Calculated properties

r2SCAN meta-GGA run on UOsB4 (Cmmm) finished: shear modulus = 196 GPa, Young's modulus = 466 GPa, Poisson ratio = 0.19, density = 12.7 g/cm³, hydrostatic bulk modulus = 250 GPa, universal anisotropy index = 0.13
r2SCAN meta-GGA run on valentinite (O3Sb2) finished: elastic constant (C11) = 30.4 GPa, elastic constant (C12) = 2.3 GPa, elastic constant (C13) = 14.8 GPa, elastic constant (C22) = 91.4 GPa, elastic constant (C23) = -7.5 GPa, elastic constant (C33) = 96.7 GPa
r2SCAN+rVV10 run on La(001) on TaC(001) (rock salt structure) finished: work of separation = 2.28 J/m², work of adhesion (at most twice the metal's surface energy) = 1.68 J/m², contact angle = 0 degrees, spacing = 2.53 Å
r2SCAN+rVV10 run on lanthanum palladium antimonide (LaPdSb2) (No. 129) finished: electrons per atom (filled shells, La 5d) = 2.2, band centre from the Fermi level (filled shells, La 5d) = -2.49 eV, electrons per atom (filled shells, La 4f) = 0.2, band centre from the Fermi level (filled shells, La 4f) = -1.70 eV, electrons per atom (filled shells, Pd 4d) = 9.3, band centre from the Fermi level (filled shells, Pd 4d) = -3.21 eV
r2SCAN meta-GGA run on Ca3Pt4Cd8 intermetallic (No. 225) finished: states at the Fermi level = 0.45 per eV per atom
r2SCAN+rVV10 run on magnesium tin fluoride (Mg2SnF6) (No. 162) finished: magnetic moment = 0.00 μB per atom
r2SCAN+rVV10 run on a-As35Ge15Se50 (remark: a learned potential made the glass; this method failed its lab check; its conductivities tend to be low) finished: Allen-Feldman thermal conductivity (100 K) = 0.137 W/(m K), Allen-Feldman thermal conductivity (150 K) = 0.146 W/(m K), Allen-Feldman thermal conductivity (200 K) = 0.150 W/(m K), Allen-Feldman thermal conductivity (250 K) = 0.152 W/(m K), Allen-Feldman thermal conductivity (400 K) = 0.154 W/(m K), Allen-Feldman thermal conductivity (500 K) = 0.155 W/(m K)
GGA-PBEsol run on barium gallium aluminum silicide (Ba4Ga4Al3Si) (No. 121) finished: formation energy = -0.39 eV per atom
r2SCAN+DMFT at 600 K with a fixed double counting run on ordered Hf0.5Zr0.5Fe2 (No. 216), double counting: fixed, bands: r2scan, kelvin: 600 finished: magnetic ions' share of the states at the poorer edge of the gap by DMFT, taken as 0 if there is no gap or a wide band sets it = 0.00 %
HSE06 hybrid DFT run on indium neptunium bromide (InNpBr4) (No. 15) finished: calculated band gap = 3.22 eV
r2SCAN meta-GGA run on zirconium iron phosphide (Zr6FeP2) (No. 189) (remark: metallic, and in good metals electrons carry most of the heat) finished: bulk over shear modulus = 1.93, longitudinal sound speed = 5.68 km/s, transverse sound speed = 3.14 km/s, mean sound speed = 3.50 km/s, Debye temperature = 392 K, minimum lattice thermal conductivity = 0.94 W/(m K)
r2SCAN meta-GGA run on Ti2PtCu intermetallic (No. 123) finished: bulk modulus = 165 GPa
HSE06 hybrid DFT run on sodium lithium strontium bromide (NaLiSr2Br6) (No. 146) finished: calculated band gap = 5.74 eV
MACE-MPA-0 (machine-learned potential) run on β-Cr2N (P-31m) finished: bulk modulus = 265 GPa; vs measured: bulk modulus = 275 GPa
r2SCAN+U+rVV10 run on francium tungsten chloride (FrW3Cl9) (No. 147) finished: magnetic moment = 0.00 μB per atom
GGA-PBEsol run on wurtzite GaAs (P63mc), +1.5% biaxial strain in the (11-20) plane finished: energy relative to the unstrained cell = 4.458 meV/atom, mean in-plane stress, positive in tension = 2.199 GPa
r2SCAN meta-GGA run on Y2RhAl8 (P4/mmm) finished: shear modulus = 72.4 GPa, Young's modulus = 173 GPa, Poisson ratio = 0.19, density = 4.08 g/cm³, hydrostatic bulk modulus = 93.4 GPa, universal anisotropy index = 0.03
HSE06 hybrid DFT run on C4Ca3MgN8 (No. 166) finished: calculated smallest direct gap = 5.246 eV, hole mass (harmonic mean over directions) = 0.897 m_e, shear modulus (Hill average) = 25.68 GPa, Young's modulus (Hill average) = 69.42 GPa, elastic constant C11 = 111.6 GPa, elastic constant C12 = 37.59 GPa
r2SCAN+rVV10 run on Ba2Sr5Bi3O2 (I4/mmm) finished: resistivity times mean free path along worst axis = 319 ×10⁻¹⁶ Ω m², spin polarisation of current = 39 %
r2SCAN meta-GGA run on Th6Mn23-type Yb6Fe23 (Fm-3m) finished: interband ε2 (3 eV) = 15, interband ε2 (5 eV) = 5.3
r2SCAN+SOC run on SrAuCuGe2 (I-4m2), Si substituting for Ge, 1 in 10 (remark: doubtful: it includes the strain energy of another functional's geometry) finished: substitution energy = -0.06 eV
HSE06 hybrid DFT run on thallium silver sulfide (TlAgS) (No. 62), (101) face, terminated by Ag over Tl2S, from the bulk band edges finished: surface electron affinity = 3.45 eV
r2SCAN meta-GGA run on Rb2WO2F4 (C2/m) finished: distance to the next valence band = 0.32 eV
r2SCAN meta-GGA run on CaFe2P2 (I4/mmm) finished: mean phonon frequency = 231 cm-1, Debye temperature of the mean phonon frequency = 444 K, widest phonon gap = 0 cm-1, zero point energy = 43.0 meV/atom, isochoric specific heat at 298 K = 0.519 J/(g K)
r2SCAN + spin-orbit coupling run on zinc oxide (ZnO) (No. 186) (remark: The undoped crystal's own electrons and holes change the coefficient by 10 μV/K or more up to 10¹⁸ per cm³ at 900 K, and the second set's often at heavier doping and lower temperature too. Those values hang on the gap, and on giving electrons and holes the same relaxation time. r2SCAN usually makes a gap too narrow) finished: undoped Seebeck coefficient with scattering by density of states (600 K) = -931 μV/K, undoped Seebeck coefficient with scattering by density of states (900 K) = -608 μV/K
r2SCAN with HSE06 band edges run on IrPS (No. 198), P vacancy (V_P), at the defect's most favorable μ limit finished: formation energy with Fermi level in mid gap = 3.22 eV
r2SCAN meta-GGA run on tantalum hafnium silicide (TaHfSi) (No. 69) finished: phonon-limited resistivity at 300 K = 28.0 μΩ cm
r2SCAN+U run on strontium nickel molybdenum oxide (Sr2NiMoO6) (No. 14) finished: mean Bader charge (Sr) = 1.64 e, mean Bader charge (Ni) = 1.38 e, mean Bader charge (Mo) = 2.88 e, mean Bader charge (O) = -1.26 e
r2SCAN+rVV10 run on rubidium thallium zinc chloride (RbTlZn2Cl8) (No. 2) finished: field gradient Vzz (Rb) = 2.14 ×10²¹ V/m², field gradient's asymmetry (Rb) = 0.66, quadrupole coupling size (Rb) = 6.91 MHz, highest NQR line (Rb) = 3.69 MHz, field gradient Vzz (Tl) = -50.3 ×10²¹ V/m², field gradient's asymmetry (Tl) = 0.32
r2SCAN meta-GGA run on Mg(IO3)2 (P21) finished: bulk modulus = 34 GPa; vs measured: bulk modulus = 22.2 GPa (powder, high-pressure XRD)
r2SCAN+rVV10 run on monolayer ZrNCl on RuAl(110) finished: unrelaxed work of separation = 0.370 J/m², spacing = 3.11 Å, work function of the contact = 4.83 eV, change of vacuum level on adding the sheet = -0.106 eV
r2SCAN-L run on ZrWMo intermetallic (No. 107) finished: calculated band gap = 0.00 eV